DFT results

HSE06 predicts that RbKTe2 in P-62m has a theoretical bandgap energy of 1.15 eV. HSE06@PBE gives a (110) film of InP (indium phosphide) (thickness ≈ 8 Å, Sb substituted for the outermost P) a theoretical bandgap energy of 0.98 eV. r2SCAN gives orthorhombic NiTiSi ((001) plane strained biaxially by +2%, remaining dimensions unchanged) a theoretical bandgap energy of 0.00 eV. HSE06 predicts that Bi2OCl2F2 in No. 12 has a theoretical bandgap energy of 4.13 eV. r2SCAN gives fluorite-type PtGa2 in Fm-3m (+3.38% shear strain between [110] and [001]) a theoretical bandgap energy of 0.00 eV. Experiment gives unstrained PtGa2 (CaF2 type, Fm-3m) a band gap of 0 eV (a metal, no gap). HSE06 gives CrKSbO6 in No. 11 a theoretical bandgap energy of 3.84 eV. r2SCAN gives Li2S (lithium sulfide) in No. 189 a theoretical bandgap energy of 3.59 eV. DD-RSH-CAM with spin-orbit coupling predicts that SrS2 (strontium disulfide) in No. 140 has a theoretical bandgap energy of 2.96 eV. In experiments on SrS2 (C2/c), the band gap is 2.47 eV (nanostructure, diffuse reflectance).